First-principles data

CuGe2Nb (space group P4/nmm, No. 129) by r2SCAN -> quadrupole coupling size (Cu) 11.3 MHz, highest NQR line (Cu) 5.63 MHz
AsGa2O6P (space group R3m, No. 160) by vdW-DF2 (remark: doubtful: it includes the strain energy of another functional's geometry) -> energy of formation -1.41 eV/atom
Bi2IInS4 (space group C2/m, No. 12), (010) surface, thickness t = 7.9 Å by HSE06 -> surface ionization energy 6.72 eV
VAlO3 (space group C2/c, No. 15), configurationally random alloy by HSE06 -> calculated band gap 2.51 eV
TlTaF6 (space group Ia-3) by HSE06 -> calculated least direct gap 6.19 eV
F6LiRbZr (space group P312, No. 149), in the CsLiZrF6 lattice by PBEsol -> lowest optical phonon at the zone centre (negative if imaginary) 48.49 cm⁻¹, mean electronic relative permittivity 1.948, long-wavelength refractive index (mean over directions) 1.395, birefringence (extraordinary less ordinary index) -0.021
C2/c Bi2Se3O10(110) on P4/nmm BiOF(001) by r²SCAN+rVV10 -> work of separation 0.380 J/m², shortest distance across 2.23 Å, interface dipole 0.338 eV
half-Heusler GePtTi (space group F-43m, No. 216), uniaxially strained by +1% along [001] by SOGGA11 -> lowest optical phonon at the zone centre (negative if imaginary) 194.7 cm⁻¹
TaNiGe (space group P-62m) by PBEsol -> lowest optical phonon at the zone centre (negative if imaginary) 90.36 cm⁻¹
LaP3Sr3 (space group P213, No. 198), (110) surface, top layer P, then Sr2P, from the bulk band edges by r²SCAN+rVV10 -> surface electron affinity 2.22 eV
zinc-blende GaAs (space group F-43m), Si on As's site next to a vacancy of As by HSE06 (remark: v_As can rearrange into a lower defect) -> binding energy (positive if they attract) (Fermi level at the valence band's top) 0.85 eV, binding energy (positive if they attract) (Fermi level at mid-gap) 0.41 eV, binding energy (positive if they attract) (Fermi level at the conduction band's bottom) -0.12 eV, binding energy (positive if they attract) (between neutral defects) 1.36 eV
RhV7 (space group I4/mmm, No. 139) by r2SCAN -> lattice constant a 4.209 Å, lattice constant c 11.93 Å, density 7.217 g/cm³, mean distance to the nearest neighbour 2.549 Å, shortest distance from V to its first shell of neighbours 2.535 Å, longest distance from V to its first shell of neighbours 3.041 Å
Sr4Al6O12S (space group I-43m) by PBEsol ΔSCF, scaled to measurement -> estimated energy of Ce³⁺'s lowest 4f-5d absorption 3.88 eV
CuInNi (space group F-43m, No. 216), in the NiAuIn lattice by PBEsol+DMFT -> largest lasting moment of a d shell in the paramagnet 0.067 μB, largest instantaneous moment of a d shell 0.951 μB, mass enhancement of the quasiparticles 1.247
ZrW2O8 (zirconium tungstate) (space group P213, No. 198), H_i center by r²SCAN with HSE06 band edges -> zero phonon line (hole capture at charge 0) 4.10 eV, relaxation energy (hole capture at charge 0) 0.79 eV, mean phonon energy (hole capture at charge 0) 99 meV, lower bound on the Huang Rhys factor (hole capture at charge 0) 8.0, classical barrier to nonradiative capture (hole capture at charge 0) 3.44 eV, emission peak if radiative (hole capture at charge 0) 3.31 eV
C6H14AgN4O12 (space group P-1, No. 2), (001) in-plane biaxial strain of +2% by rVV10 -> volume 9.5 Å³/atom
Ni2Sb2Sr (space group P4/nmm, No. 129) by r2SCAN -> resistivity times mean free path along worst axis 31.5 ×10⁻¹⁶ Ω m²
Fe6GeSi (space group P4/mmm, No. 123), Fe_Ge^0 center, 32-atom simulation cell by SCAN+rVV10 -> density of states within about 0.4 eV of the Fermi level 0.541 states/eV per atom, spin polarisation near the Fermi level -25.99 %, net spin moment of the cell 59.73 μB, largest spin moment on one atom 2.768 μB
C10H16ClNO (space group P21) by r²SCAN+rVV10 -> elastic constant (C44) 3.2 GPa, elastic constant (C55) 0.9 GPa, elastic constant (C66) 5.2 GPa, elastic constant (C15) 0.8 GPa, elastic constant (C25) 1.9 GPa, elastic constant (C35) 2.6 GPa
BO9WY3 (space group P63, No. 173), 600 K by r2SCAN -> cubic forces at classical thermal displacements percent of harmonic 20, four phonon percent of heat carrying phonons scattering 11, tunnelling percent of conductivity 43
Cu5Ga2NiS8 (space group P-42m, No. 111) by r2SCAN (remark: the magnetic order is undecided) -> net moment 0.08 μB/atom
Na4O3Zn (space group Cc, No. 9) by r²SCAN shifted to the HSE06 gap -> refractive index at long wavelengths 1.70, electronic permittivity 2.87, refractive index at 589 nm 1.77, birefringence at long wavelengths 0.061, birefringence at 589 nm 0.089, Abbe number 9.3
Pd2Pt3Sc4 (space group C2/m, No. 12) by r2SCAN -> unscreened plasma energy of free electrons 3.53 eV, least unscreened plasma energy over polarisations 3.33 eV, lowest plasmon 11.46 eV, plasmonic quality −ε1/ε2 at 633 nm 0.07, sunlight absorbed by an opaque piece 44 %, daylight through a 10 nm film 37 %
NdZn5 (space group P6/mmm, No. 191) by r2SCAN -> vibrational free energy (50 K) 24 meV/atom, vibrational free energy (100 K) 19 meV/atom, vibrational free energy (200 K) -5 meV/atom, vibrational free energy (298 K) -40 meV/atom, vibrational free energy (600 K) -190 meV/atom, vibrational free energy (1000 K) -450 meV/atom